{"formula": "orthorhombic Sn3GeSi2", "sg": "#21", "xc": "PET-OMat-S (machine-learned potential)", "longitudinal sound speed in the polycrystalline material [km/s]": 4.427, "polycrystalline shear wave velocity [km/s]": 2.642, "elastic-constant Debye temperature T_D [K]": 284.5}
{"formula": "triclinic ordered Si0.625Ge0.375", "sg": "#1", "xc": "MACE-MPA-0 (machine-learned potential)", "remark": "without LO-TO splitting", "ω_max(Γ) [cm-1]": 349}
{"formula": "orthorhombic Cu3Si", "sg": "#63", "xc": "r²SCAN", "plasma frequency [eV]": 6.56, "r.m.s. Fermi speed [×10⁵ m/s]": 8.60, "ρ_0 × λ [×10⁻¹⁶ Ω m²]": 10.2, "ħω_p,min [eV]": 5.92, "plasma frequency along the direction where it is highest [eV]": 7.41, "product of resistivity and electron mean free path along the most favourable axis [×10⁻¹⁶ Ω m²]": 8.24}
{"formula": "rhombohedral AlKC2O6", "sg": "#148", "xc": "PBEsol", "lowest zone-center optical phonon frequency (negative if imaginary) [cm-1]": 125.3, "average ε_∞": 2.605, "average lattice thermal conductivity at 300 K [W m⁻¹ K⁻¹]": 4.876, "lattice thermal conductivity perpendicular to the c axis at 300 K [W m⁻¹ K⁻¹]": 6.483, "c-axis lattice thermal conductivity at 300 K [W m⁻¹ K⁻¹]": 1.664, "Tr(κ_L)/3 at 300 K with zero isotopic mass variance [W m⁻¹ K⁻¹]": 4.901}
{"formula": "Sc2SeS2", "sg": "Immm", "case": "F on Se's site", "xc": "r2SCAN with HSE06 band edges", "charge-state transition level (0/1+) referenced to the VBM [eV]": 2.11, "donor ionization energy (0/1+) [eV]": 0.02}
{"formula": "monoclinic Ga2NiTeO6", "sg": "#15", "xc": "r2SCAN+U shifted to the HSE06 gap", "n (E ∥ b, λ = 589 nm)": 2.05, "refractive index at 589 nm for light polarized at 24° to a": 2.13, "RI at 589 nm (11° from the c axis)": 2.16}
{"formula": "I4/mmm NbGa3(001) on C2/m As2Te3(001)", "xc": "r2SCAN+rVV10", "smallest cross-interface atomic separation [Å]": 2.54, "interfacial dipole [eV]": 0.19}
{"formula": "trigonal Mo3Ti3CN5", "sg": "#156", "xc": "HSE06", "remark": "doubtful: it includes the strain energy of another functional's geometry", "formation energy from the elements [eV atom⁻¹]": -0.9}
{"formula": "CsCdZn3As3", "sg": "Pmm2", "xc": "OFR2", "median of the energy distribution of optical transitions [eV]": 3.300}
{"formula": "monoclinic Nb2AuTe4", "sg": "#12", "xc": "r2SCAN+rVV10", "imaginary dielectric function ε_2 (interband only) at 3 eV": 15, "imaginary dielectric function ε_2 (interband only) at 5 eV": 11}
{"formula": "trigonal Mo2WSe2S4", "sg": "#156", "xc": "r2SCAN and r2SCAN+rVV10", "remark": "signs depend on the cell's orientation", "linear EO (Pockels) coefficient r33 [pm/V]": 1.19, "linear EO (Pockels) coefficient r51 [pm/V]": -0.29, "linear EO (Pockels) coefficient r13 [pm/V]": -0.10, "linear EO (Pockels) coefficient r22 [pm/V]": 0.10}
{"formula": "Sc5Zr3N8", "sg": "R-3m", "xc": "r2SCAN+rVV10", "shear modulus of elasticity [GPa]": 179, "Young's modulus [GPa]": 428}
{"formula": "HgBr2", "sg": "Cmc21", "experiment": "band gap 3.5 eV (end member of Hg(BrxI1-x)2), band gap 3.3 eV", "xc": "HSE06", "computed smallest direct band-gap energy E_g,dir [eV]": 3.33, "computed E_g^SOC [eV]": 3.25, "computed min. direct gap (incl. SOC) [eV]": 3.26}
{"formula": "PbMnH2Cl8", "sg": "C2/m", "xc": "r2SCAN+U+rVV10", "principal component of the electric field gradient at the hydrogen site [×10²¹ V/m²]": 1.33, "EFG asymmetry parameter η at the H site": 0.08, "H quadrupolar coupling constant C_Q (absolute value) [MHz]": 0.092, "highest nuclear quadrupole resonance frequency of hydrogen [MHz]": 0.071}
{"formula": "monoclinic Pb2PO4I", "sg": "#14", "xc": "r²SCAN", "energy above the hull (EAH) [meV per atom]": 0.0, "atomization energy per atom [eV atom⁻¹]": 4.55, "density ρ [g/cc]": 6.52, "energy of formation including the spin-orbit interaction [eV atom⁻¹]": -1.754}
{"formula": "orthorhombic ZnBa2As2", "sg": "#72", "xc": "r2SCAN with independent particles and HSE06's gap, where absorption reaches 1 per μm", "remark": "by direct transitions alone, 0.23 eV above the indirect gap", "photon energy at α = 1 × 10⁴ cm⁻¹ [eV]": 1.40}